Simulation summary

- trigonal YMnI (space group P-3m1, no. 164), double counting: following, kelvin: 600: PBEsol+DMFT at 600 K magnetic-ion share of the DMFT DOS at the gap edge where that share is smaller (0 if gapless or if a wide band sets the gap) 0.0 %
- orthorhombic CsCu2Cl3 (space group Cmcm, no. 63): r2SCAN+rVV10 formation enthalpy -1.21 eV/atom
- trigonal MgGeN2 (space group P3m1, no. 156), under biaxial strain of -1.5% in the (0001) plane: hybrid DFT (HSE06) calculated lowest direct bandgap 1.604 eV; vs experimental value: MgGeN2 (Pna21): band gap = 4.28 eV (film, optical transmittance)
- trigonal PuScNi3Ga (space group P-3m1, no. 164): DFT-PBE max. atomic moment 4.77 Bohr magnetons, saturation magnetisation μ_0M_s 0.00 T, spin polarization ratio at the Fermi energy (absolute value) 0.0 %, lowest energy among non-FM spin configurations, referenced to FM -32 meV per magnetic atom
- anatase TiO2 (space group I4_1/amd, no. 141): DFT (r2SCAN) formation enthalpy -3.33 eV/atom; vs experimental value: formation enthalpy = -941.4 kJ/mol (anatase, 298 K)
- hexagonal CsCl (space group P6_3/mmc, no. 194): PET-OMAD-S (machine-learned potential) E − E(CsCl-type) 26.61 meV atom⁻¹
- Rb3Ni2O4 (space group Cmcm): DFT (r2SCAN) volumetric mass density 4.61 g/cm³, atomisation energy per atom 3.90 eV/atom, density of states at the Fermi level 0.44 per eV per atom
- tetragonal SrPd2P2 (space group I4/mmm, no. 139): DFT (r2SCAN) (remark: doubtful: it includes the strain energy of another functional's geometry) formation enthalpy -0.90 eV/atom